Computed values

According to HISS, orthorhombic Y3Cu4Ge4 [Immm, orthorhombic] has a density of states within about 0.4 eV of the Fermi level of 0.165 states/eV per atom.
According to r²SCAN+rVV10, Pnma Ca3SiO(110) on Fd-3m Ge(111), fit 3 has a work of separation of 1.56 J/m² and a shortest distance across of 2.41 Å.
At the r2SCAN level, tetragonal KNaPrNbO5 [P4/nmm, tetragonal] shows a volume of 15 Å³/atom.
At the r2SCAN level, monoclinic Sr2InIrO6 [C2/m, monoclinic] shows a distance to the next valence band of its spin of 0.04 eV.
According to r²SCAN+rVV10, orthorhombic La3SnAs [Pnma, orthorhombic] has a formation energy of -1.1 eV/atom.
According to r2SCAN, triclinic KC3O5N4H [P-1, triclinic] has a rms displacement at 298 K (O, a) of 0.195 Å, a rms displacement at 298 K (O, b) of 0.176 Å, a rms displacement at 298 K (O, c) of 0.213 Å, a rms displacement at 298 K (N, a) of 0.186 Å, a rms displacement at 298 K (N, b) of 0.162 Å and a rms displacement at 298 K (N, c) of 0.161 Å.
At the r2SCAN level, monoclinic AgAsO2 [C2, monoclinic] shows a nearest neighbours (As–O) of 1.70 Å and a nearest neighbours (Ag–O) of 2.32 Å.
According to B3PW91, wurtz-stannite Ag2CdSiS4 has a calculated widest gap near the Fermi level of 2.534 eV and a calculated gap between filled and empty levels of 2.534 eV. Measurements on it find a band gap of 2.56 eV (powder, diffuse reflectance).
At the PBEsol level, tetragonal HfRuPtSi2 [I-4m2, tetragonal] (remark: without LO-TO splitting) shows a highest zone-center phonon of 574 cm-1.
At the r2SCAN level, tetragonal VFeCo2 [P4/mmm, tetragonal] shows a site moments (V) of -1.50 μB, a site moments (Fe) of 2.47 μB and a site moments (Co) of 1.20 μB.
At the revPBE+D3 level, cubic elpasolite Cs2KMnF6 shows a volume of 20 Å³/atom.
At the HSE06+D3(BJ) level, trigonal Cr2S3Se [P3m1, trigonal] shows a calculated smallest direct gap of 0.840 eV.
According to HSE06, hexagonal Ba3LaIr2O9 [P63/mmc, hexagonal] has a calculated gap of one spin of 1.49 eV.
According to r2SCAN, the (010) surface plane of monoclinic Sn2Nb2O7 [C2/m, monoclinic] (top layer Sn, then 2 O, from the bulk band edges) has a surface electron affinity of 3.4 eV.
According to r2SCAN, orthorhombic Sc2NiPt3 [Cmmm, orthorhombic] (remark: metallic, and in good metals electrons carry most of the heat) has a bulk over shear modulus of 2.32, a longitudinal sound speed of 4.65 km/s, a transverse sound speed of 2.43 km/s, a mean sound speed of 2.72 km/s, a Debye temperature of 325 K and a minimum lattice thermal conductivity of 0.85 W/(m K).
According to PBEsol+DMFT, monoclinic Zr5Sc3Fe2Co6 [C2, monoclinic] has a largest lasting moment of a d shell in the paramagnet of 0.510 μB, a largest instantaneous moment of a d shell of 1.737 μB and a mass enhancement of the quasiparticles of 1.742.